DFT results

In$_3$VO$_7$ [R3m] (-1% biaxial strain in the (0001) plane) was studied in r²SCAN, where its volume equals 14.7 Å³/atom. Co$_2$Fe [C2/c] (-1.2% uniaxial strain along [010]) was studied in GGA-PBEsol, where its volume equals 10.7 Å³/atom. Within r²SCAN, Sr3ZnIn [P21/m] is found to have a volume of 37.6 Å³/atom. Within SevenNet-l3i5 (machine-learned potential), RbAsCl$_3$F [P1] (-4.5% biaxial strain in the (001) plane) (remark: doubtful: it relaxed to a cell whose proportions differ from the given one's by over 8%) is found to have a volume of 30.0 Å³/atom. Within r²SCAN, RuNiIr [I4mm] is found to have a volume of 12.8 Å³/atom. Within r²SCAN, Ti$_2$PdPtGe$_2$ [Pm] is found to have a volume of 17.4 Å³/atom. Ca2CrAs3 [P-1] was studied in GGA-PBEsol, where its volume equals 21.5 Å³/atom. Within r²SCAN, Pt2SnS3 [P-3m1] is found to have a volume of 19.5 Å³/atom. Within r2SCAN+rVV10, In$_2$SnS$_5$ [P$\bar{1}$] is found to have a volume of 23.2 Å³/atom. In experiments on ZnS (8-layer polytype, P63mc), the volume is 19.71 Å³/atom (diffraction). Within r²SCAN, 6H-ZnS is found to have a volume of 19.6 Å³/atom. Within r²SCAN, SrZn$_3$Ga$_2$ [C2/m] is found to have a volume of 19.5 Å³/atom. In the lab, TaPt3 (Pmmn) shows a volume of 15.39 Å³/atom (diffraction). Within r²SCAN, D022 TaPt$_3$ is found to have a volume of 15.6 Å³/atom. BaYAuTe$_3$ [Pnma] was studied in r2SCAN+rVV10, where its volume equals 31.7 Å³/atom. Within HISS, SrCuO$_6$I [P312] (+1.5% uniaxial strain along [1-100]) is found to have a volume of 13.4 Å³/atom. Cd$_3$Pb$_3$Se$_2$Te$_4$ [Cm] was studied in MACE-MPA-0 (machine-learned potential), where its volume equals 36.2 Å³/atom. W$_2$InGaO$_8$ [Imm2] (at 3 GPa) was studied in MACE-MPA-0 (machine-learned potential), where its volume equals 11.8 Å³/atom. PtAl$_4$Sn [P4/mmm] was studied in GGA-PBEsol, where its volume equals 19.7 Å³/atom. Pb$_2$Hg$_3$Te$_5$ [I$\bar{4}$m2] was studied in r²SCAN, where its volume equals 40.3 Å³/atom. Within GGA-PBEsol, Al5Se8 [F-43m] is found to have a volume of 21.5 Å³/atom. CoScTe [F-43m] was studied in r²SCAN, where its volume equals 18.2 Å³/atom. Within r2SCAN+rVV10, Tl2ZnGeCl6 [R-3] is found to have a volume of 25.1 Å³/atom. Within r²SCAN, CuPdF4 [Pc] is found to have a volume of 12.6 Å³/atom. Within WC, Rb$_2$AuH$_5$ [I4mm] (+2.4% biaxial strain in the (001) plane) is found to have a volume of 19.6 Å³/atom. Cs$_3$Ag$_2$Br$_7$ [I4/mmm] was studied in r2SCAN+rVV10, where its volume equals 33.9 Å³/atom. Within r²SCAN, YPd8Ga4 [I4/mmm] is found to have a volume of 15.7 Å³/atom. KNaCuP$_2$O$_7$ [P2$_1$/c] was studied in r2SCAN+U, where its volume equals 13.7 Å³/atom. GeSiTe3 [P-31m] was studied in HSE06, where its volume equals 30.1 Å³/atom. B$_2$NP [R3m] was studied in LDA, where its volume equals 8.5 Å³/atom. LaCuAl$_2$Ga [I4mm] (-3% biaxial strain in the (001) plane) was studied in GGA-PBEsol, where its volume equals 18.3 Å³/atom. RhAgCu6 [Pmm2] was studied in r²SCAN, where its volume equals 12.6 Å³/atom. Within r²SCAN, SnP$_4$O$_{11}$ [P$\bar{1}$] is found to have a volume of 14.2 Å³/atom. ZnBe$_3$Se$_4$ [P$\bar{4}$3m] was studied in r²SCAN, where its volume equals 18.5 Å³/atom.